Within PET-OMAD-S (machine-learned potential), Ga1 In3 P4 [P-43m] is found to have a direction-averaged CLTE at 300 K of 4.260 ppm/°C, a Gruneisen gamma at 300 K of 0.554, a constant-pressure heat capacity at 300 K of 180.40 J/(mol K) and a S(298.15 K) of 249.92 J/(mol K).
rock-salt InN was studied in PBEsol, where its direction-averaged CLTE at 300 K equals 11.24 ppm/°C, its Gruneisen gamma at 300 K equals 2.149, its constant-pressure heat capacity at 300 K equals 43.46 J/(mol K) and its S(298.15 K) equals 48.22 J/(mol K). As measured, InN (P63mc) has a heat capacity of 9.96 cal/(mol K) (298.15 K). As measured, InN (hexagonal, P63mc) has a standard entropy of 43.5 J/(mol K) (298 K). As measured, InN (wurtzite, P63mc) has a linear thermal expansion coefficient of 3.8 10⁻⁶/K (298 K).
As1 Ga2 N1 [P-4m2] was studied in PET-OMAD-S (machine-learned potential), where its direction-averaged CLTE at 300 K equals 9.026 ppm/°C, its Gruneisen gamma at 300 K equals 1.293, its constant-pressure heat capacity at 300 K equals 86.80 J/(mol K) and its S(298.15 K) equals 102.48 J/(mol K).
half-Heusler MgNiSb [F-43m] was studied in PET-OMAD-S (machine-learned potential), where its direction-averaged CLTE at 300 K equals 13.76 ppm/°C, its Gruneisen gamma at 300 K equals 1.706, its constant-pressure heat capacity at 300 K equals 71.37 J/(mol K) and its S(298.15 K) equals 94.29 J/(mol K).
Within PET-OMAD-S (machine-learned potential), C2 Cs2 Pd1 [P-3m1] is found to have a direction-averaged CLTE at 300 K of 22.02 ppm/°C, a Gruneisen gamma at 300 K of 1.273, a constant-pressure heat capacity at 300 K of 108.95 J/(mol K) and a S(298.15 K) of 197.15 J/(mol K).
Within PBE, β-HgS [F-43m] is found to have a direction-averaged CLTE at 300 K of 6.579 ppm/°C, a Gruneisen gamma at 300 K of 0.684, a constant-pressure heat capacity at 300 K of 47.56 J/(mol K) and a S(298.15 K) of 90.38 J/(mol K). In the lab, it shows a linear thermal expansion coefficient of 7.7 10⁻⁶/K (zincblende, 300 K), a heat capacity of 48.8 J/(mol K) (sphalerite, 300 K) and a standard entropy of 19.9 cal/(mol K) (metacinnabar).
Within PBEsol, rutile MgF2 [P42/mnm] is found to have a direction-averaged CLTE at 300 K of 10.02 ppm/°C, a Gruneisen gamma at 300 K of 0.984, a constant-pressure heat capacity at 300 K of 61.26 J/(mol K) and a S(298.15 K) of 56.76 J/(mol K). Experimentally, it has a linear thermal expansion coefficient of 10.4 10⁻⁶/K (293 K), a Grüneisen parameter of 1.02 (298 K), a heat capacity of 63.77 J/(mol K) (tetragonal, single crystal) and a standard entropy of 57.2 J/(mol K) (rutile, 298 K).
Within PET-OMAD-S (machine-learned potential), NaI [Fm-3m] is found to have a direction-averaged CLTE at 300 K of 44.04 ppm/°C, a Gruneisen gamma at 300 K of 1.678, a constant-pressure heat capacity at 300 K of 52.26 J/(mol K) and a S(298.15 K) of 99.10 J/(mol K). In experiments on it, the linear thermal expansion coefficient is 45.5 10⁻⁶/K (NaCl structure, 290 K, optical interference), the Grüneisen parameter is 1.59 (298.15 K, thermodynamic), the heat capacity is 52.47 J/(mol K) (298 K) and the standard entropy is 98.53 J/(mol K) (298 K).
KH [Fm-3m] was studied in LDA (remark: doubtful), where its direction-averaged CLTE at 300 K equals 27.53 ppm/°C, its Gruneisen gamma at 300 K equals 1.010, its constant-pressure heat capacity at 300 K equals 37.16 J/(mol K) and its S(298.15 K) equals 47.52 J/(mol K). When it is measured, the linear thermal expansion coefficient is 31.9 10⁻⁶/K (295 to 543 K, in situ synchrotron powder XRD) and the heat capacity is 38 J/(mol K) (298 K).
Within PET-OMAD-S (machine-learned potential), Nb1 P1 [P-6m2] is found to have a direction-averaged CLTE at 300 K of 7.355 ppm/°C, a Gruneisen gamma at 300 K of 1.626, a constant-pressure heat capacity at 300 K of 43.72 J/(mol K) and a S(298.15 K) of 44.94 J/(mol K).
Within PBEsol, monteponite (CdO) is found to have a direction-averaged CLTE at 300 K of 12.53 ppm/°C, a Gruneisen gamma at 300 K of 1.931, a constant-pressure heat capacity at 300 K of 45.72 J/(mol K) and a S(298.15 K) of 57.30 J/(mol K). In the lab, CdO (Fm-3m) shows a linear thermal expansion coefficient of 14.33 10⁻⁶/K (305 to 1005 K), a heat capacity of 43.4 J/(mol K) (298.15 K, evaluated compilation) and a standard entropy of 54.8 J/(mol K) (fcc, 298 K).
Ag3 Mg4 Ni1 Sb4 [P-43m] was studied in PET-OMAD-S (machine-learned potential), where its direction-averaged CLTE at 300 K equals 17.52 ppm/°C, its Gruneisen gamma at 300 K equals 1.910, its constant-pressure heat capacity at 300 K equals 294.8 J/(mol K) and its S(298.15 K) equals 450.2 J/(mol K).
rock-salt LiBr (at 15 GPa) was studied in PBE, where its direction-averaged CLTE at 300 K equals 13.21 ppm/°C, its Gruneisen gamma at 300 K equals 1.392, its constant-pressure heat capacity at 300 K equals 44.48 J/(mol K) and its S(298.15 K) equals 53.36 J/(mol K). As measured, LiBr (Fm-3m) at ambient pressure has a linear thermal expansion coefficient of 49.8 10⁻⁶/K (293 K), a heat capacity of 12 cal/(mol K) (298 K) and a standard entropy of 74.27 J/(mol K) (298.15 K). As measured, LiBr (rock salt, Fm-3m) at ambient pressure has a Grüneisen parameter of 1.834 (300 K).
Within PBEsol, fcc Pb is found to have a direction-averaged CLTE at 300 K of 23.18 ppm/°C, a Gruneisen gamma at 300 K of 2.359, a constant-pressure heat capacity at 300 K of 26.41 J/(mol K) and a S(298.15 K) of 62.52 J/(mol K). Measurements on it find a linear thermal expansion coefficient of 29.4 10⁻⁶/K (A1 (fcc), 273 to 373 K), a Grüneisen parameter of 2.8, a heat capacity of 26 J/(mol K) (fcc) and a standard entropy of 64.8 J/(mol K) (fcc, 298 K).
Within PBEsol, face-centered cubic Rh is found to have a direction-averaged CLTE at 300 K of 7.642 ppm/°C, a Gruneisen gamma at 300 K of 2.286, a constant-pressure heat capacity at 300 K of 24.69 J/(mol K) and a S(298.15 K) of 30.81 J/(mol K). In the lab, it shows a linear thermal expansion coefficient of 8.5 10⁻⁶/K (fcc (A1), 273 to 373 K), a Grüneisen parameter of 2.26 (at normal volume (V/V0 = 1)), a heat capacity of 5.98 cal/(mol K) (fcc, 298 K) and a standard entropy of 31.5 J/(mol K) (298 K).
Within PBEsol, RbK3I4 [Pm-3m] is found to have a direction-averaged CLTE at 300 K of 42.18 ppm/°C, a Gruneisen gamma at 300 K of 1.631, a constant-pressure heat capacity at 300 K of 209.68 J/(mol K) and a S(298.15 K) of 441.04 J/(mol K).
Within PET-OMAD-S (machine-learned potential), Ca4 Se3 Te1 [Pm-3m] is found to have a direction-averaged CLTE at 300 K of 18.44 ppm/°C, a Gruneisen gamma at 300 K of 1.726, a constant-pressure heat capacity at 300 K of 196.80 J/(mol K) and a S(298.15 K) of 297.44 J/(mol K).
zinc-blende GaP was studied in PET-OMAD-S (machine-learned potential), where its direction-averaged CLTE at 300 K equals 4.802 ppm/°C, its Gruneisen gamma at 300 K equals 0.625, its constant-pressure heat capacity at 300 K equals 44.02 J/(mol K) and its S(298.15 K) equals 54.30 J/(mol K). When it is measured, the linear thermal expansion coefficient is 5.3 10⁻⁶/K (zincblende, single crystal, 300 K, n-type, 1-8e16 cm-3), the Grüneisen parameter is 0.76 (high-temperature value, thermal expansion), the heat capacity is 44.4 J/(mol K) (298 K) and the standard entropy is 52.3 J/(mol K) (cubic, 298 K).
Ta3Nb [Fm-3m] was studied in PBEsol, where its direction-averaged CLTE at 300 K equals 6.740 ppm/°C, its Gruneisen gamma at 300 K equals 1.743, its constant-pressure heat capacity at 300 K equals 101.28 J/(mol K) and its S(298.15 K) equals 159.00 J/(mol K).
Within PET-OMAD-S (machine-learned potential), Ta [Im-3m] is found to have a direction-averaged CLTE at 300 K of 7.744 ppm/°C, a Gruneisen gamma at 300 K of 1.801, a constant-pressure heat capacity at 300 K of 24.64 J/(mol K) and a S(298.15 K) of 43.13 J/(mol K). As measured, it has a linear thermal expansion coefficient of 6.5 10⁻⁶/K (bcc, 293 K), a Grüneisen parameter of 1.7 (bcc), a heat capacity of 25 J/(mol K) (bcc, 293 K) and a standard entropy of 9.9 cal/(mol K) (bcc).
Within PBEsol, Ba1 Mg4 Sb4 Sr1 [C2/m] is found to have a direction-averaged CLTE at 300 K of 13.75 ppm/°C, a Gruneisen gamma at 300 K of 1.282, a constant-pressure heat capacity at 300 K of 242.0 J/(mol K) and a S(298.15 K) of 384.1 J/(mol K).
Within PBEsol, C4 Hf3 Ti1 [Pm-3m] is found to have a direction-averaged CLTE at 300 K of 5.772 ppm/°C, a Gruneisen gamma at 300 K of 1.670, a constant-pressure heat capacity at 300 K of 150.16 J/(mol K) and a S(298.15 K) of 144.32 J/(mol K).
HfBe [Cmmm] was studied in PET-OMAD-S (machine-learned potential), where its direction-averaged CLTE at 300 K equals 6.899 ppm/°C, its Gruneisen gamma at 300 K equals 1.139, its constant-pressure heat capacity at 300 K equals 41.70 J/(mol K) and its S(298.15 K) equals 50.90 J/(mol K).
alpha-quartz SiO2 [P3121] was studied in PBEsol (remark: doubtful: the k-mesh, or the interpolation on it, may be too coarse), where its direction-averaged CLTE at 300 K equals 14.20 ppm/°C, its α⊥c(300 K) equals 15.58 ppm/°C, its linear thermal expansion coefficient parallel to the c axis at 300 K equals 11.43 ppm/°C, its Gruneisen gamma at 300 K equals 0.673, its constant-pressure heat capacity at 300 K equals 45.60 J/(mol K) and its S(298.15 K) equals 44.25 J/(mol K). Measurements on it find a linear thermal expansion coefficient of 14 10⁻⁶/K (quartz, 293 to 473 K), a linear thermal expansion coefficient of 13.7 10⁻⁶/K (quartz, in the basal plane), a linear thermal expansion coefficient of 7.97 10⁻⁶/K (quartz, along c, 273 to 353 K), a Grüneisen parameter of 0.668 (α-quartz, 293 K, from measured expansion, bulk modulus and heat capacity), a heat capacity of 44.39 J/(mol K) (low quartz (α), 298 K) and a standard entropy of 41.8 J/(mol K) (alpha quartz).